Calculated properties

crystal  space group  theory  result  observed
Ti (titanium)  R-3m  EAM (force field)  atomic volume 18 Å^3/atom  Ti (P63/mmc): volume 17.66 Å³/atom (diffraction)
NbSb2 (niobium diantimonide)  Immm  DFT-HSE06  near-Fermi-level density of states (DOS, window half-width ≈ 0.2 eV) 0.733 states/eV per atom  -
SrCaAsBr  R3m  r²SCAN+rVV10  principal component of the electric field gradient at the strontium site 2.70 ×10²¹ V/m²; EFG asymmetry parameter η at the Sr site 0.00; Sr NQCC (absolute value) 19.9 MHz; highest zero-field quadrupole resonance frequency of the Sr nuclei 3.32 MHz; principal component of the electric field gradient at the calcium site 2.29 ×10²¹ V/m²; EFG asymmetry parameter η at the Ca site 0.00  -
Er5NiPb3  P6_3/mcm  DFT-r2SCAN  per-atom electron population of the occupied Er(5d) states 2.0; barycentre of the filled part of the Er 5d band referenced to the Fermi energy -2.08 eV; per-atom electron population of the occupied Ni(3d) states 8.9; barycentre of the filled part of the Ni 3d band referenced to the Fermi energy -2.13 eV; per-atom electron population of the occupied Pb(6s) states 1.5; barycentre of the filled part of the Pb 6s band referenced to the Fermi energy -9.04 eV  -